HfV3O8 [Pmmm, #47], +4.5% biaxial strain in the (001) plane by DFT-PBEsol → largest spin moment on one atom 1.150 μB, mean in-plane stress, positive in tension 20.57 GPa
TiMo3 [Fm-3m, #225] by phonons alone in PBEsol, at 300 K → mean free path of electrons at 300 K 9.8 nm
La2MgH2 [I4/mmm, #139] by r2SCAN+D3 → density 4.63 g/cm³, energy above competing phases 33 meV/atom, states at Fermi level 0.58 per eV per atom
InLi3O2 [R-3m, #166], at 7.5 GPa by HSE03 → theoretical band gap 1.01 eV
Hf2IrCu [Fm-3m] by DFT (r2SCAN) → density 14.84 g/cm³, cohesive energy 6.54 eV/atom, states at Fermi level 0.65 per eV per atom
AlTiC2 [R-3m, #166] by DFT-PBEsol → density 4.192 g/cm³, mean distance to the nearest neighbour 2.136 Å, lattice constant a 3.056 Å, lattice constant c 14.53 Å, mean distance from the Ti site to its 6 nearest neighbours 2.132 Å
Bi2ZnO6 [P42/mnm] by r2SCAN+rVV10 → shear modulus 59 GPa, Young's modulus 156 GPa
elpasolite Cs2KLuF6, temperature: 300 by self-consistent phonons (a learned potential corrected by r2SCAN, on DFT's structure as the potential relaxed it when warm) → lowest static frequency in the superlattice at 300 K by SCPH in a potential corrected to r2SCAN 26 cm⁻¹, static frequency of the softest mode that doubles the cell at 300 K by SCPH in a potential corrected to r2SCAN 42 cm⁻¹, static frequency of the lowest optical mode at Γ at 300 K by SCPH in a potential corrected to r2SCAN 39 cm⁻¹, anharmonicity σ at 300 K by SCPH in a potential corrected to r2SCAN 0.32, volume at 300 K by SCPH in a potential corrected to r2SCAN 20.96 Å³ per atom, vibrational free energy at 300 K by SCPH in a potential corrected to r2SCAN -35.4 meV per atom
rock-salt ScAs [Fm-3m, #225] by DFT (r2SCAN) → shear modulus 61 GPa, Young's modulus 151 GPa
LiZnP [F-43m, #216] by DFT (r2SCAN) → density 3.69 g/cm³, energy above competing phases -132 meV/atom
Tl2PtSe2 [Pbam, #55] by r2SCAN+rVV10 → net magnetic moment 0.00 μB/atom
PtSSe, free-standing 2D crystal by r2SCAN+rVV10 (remark: doubtful) → electron affinity 4.87 eV
Mn3RhN [Pm-3m], at 3 GPa by DFT-PBEsol → density of states within about 0.2 eV of the Fermi level 1.208 states/eV per atom
LuCuW2O8 [P-1] by a learned potential, quasi-harmonic to first order, on a structure that the potential relaxed and DFT didn't → mean linear thermal expansion at 300 K by a learned potential 2.2 10⁻⁶/K, mean linear thermal expansion from 300 to 1000 K by a learned potential 3.1 10⁻⁶/K, mean Grüneisen parameter at 300 K by a learned potential 0.25, thermal pressure coefficient at 300 K by a learned potential 0.62 MPa/K
LuBi(PO4)2 [P3221, #154] by DFT (r2SCAN) (remark: without LO-TO splitting) → highest zone-center phonon frequency 1155 cm-1
MgHfO3 [R-3, #148] by r2SCANh → theoretical least direct gap 6.56 eV, density 7.30 g/cm³, energy above competing phases 61 meV/atom
Zr3Ru3As4 [I-43d, #220] by DFT (r2SCAN) → formation energy -0.62 eV/atom
KZn2InF6 [P4/mmm, #123] by DFT (r2SCAN) → formation energy -2.54 eV/atom
β-BeO by DFT-PBE → density 2.85 g/cm³, energy above competing phases 11 meV/atom, cohesive energy 6.15 eV/atom; vs measured: density 2.69 g/cm³ (beta, tetragonal); BeO (hexagonal, P63mc): cohesive energy 6.07 eV per atom (atomization enthalpy at 298 K, thermochemical cycle)
ZrOF2·6H2O [P2/m] by derived from perturbation theory for the dielectric response (r2SCAN) → largest principal refractive index 1.65, largest principal Born charge of Zr 7.89 e
Th2In [I4/mcm, #140] by r2SCAN, from the Fermi surface → mean plasma frequency 3.38 eV
MoSeTe, free-standing 2D crystal, two layers, turned 180°, Te over Mo by HSE06@PBE → theoretical smallest direct gap 1.424 eV
BaTiTeO6 [P312] by DFT (r2SCAN) → theoretical band gap 2.96 eV
Mg2InS2Br3 [C2/m, #12] by DFT (r2SCAN) → theoretical least direct gap 2.82 eV
MgGeN2 [R-3m, #166] by DFT-PBEsol → mean electron effective mass 0.39 m_e
fluorite CdF2 [Fm-3m, #225], +0.8% biaxial strain in the (001) plane by DFT (LDA) → volume 12.6 Å³/atom; vs measured: unstrained CdF2 (Fm-3m): volume 13.03 Å³/atom (diffraction)
K2Pb(CO3)2 [R-3m, #166] by DFT (r2SCAN) → formation energy -1.71 eV/atom
TiV5B2 [Pmmn] by DFT-PBE → net magnetic moment 0.00 μB/atom
CsKWO4 [Cmcm] by DFT (r2SCAN) → volume 21.9 Å³/atom
V2W15P3 [Amm2, #38] by DFT (r2SCAN) → volume 15.2 Å³/atom
xenotime-type LuAsO4 by PET-OMAD-S (machine-learned potential) → elastic constant C44 46.07 GPa, Poisson's ratio (Hill average) 0.297, longitudinal speed of sound in a polycrystal 5.369 km/s, transverse speed of sound in a polycrystal 2.882 km/s, elastic Debye temperature 406.9 K
CuAu-ordered Ga2PAs [P-4m2], +0.75% biaxial strain in the (001) plane by DFT-PBEsol → transverse speed of sound in a polycrystal 3.165 km/s, elastic Debye temperature 375.7 K